Calculated properties

According to DFT-PBEsol, half-Heusler LiZnAs (space group F-43m, cubic) has a volume of 17.0 Å³ per atom. According to r²SCAN+rVV10, Cd2Mn5Fe2S10 (space group P1, triclinic) has a volume of 21.8 Å³ per atom. According to optB88-vdW, rock salt CsF has a volume of 27.7 Å³ per atom. In experiments on it, the volume is 27.11 Å³/atom (diffraction). According to r²SCAN+rVV10, TlLaP2Se6 (space group P21/c, monoclinic) has a volume of 26.8 Å³ per atom.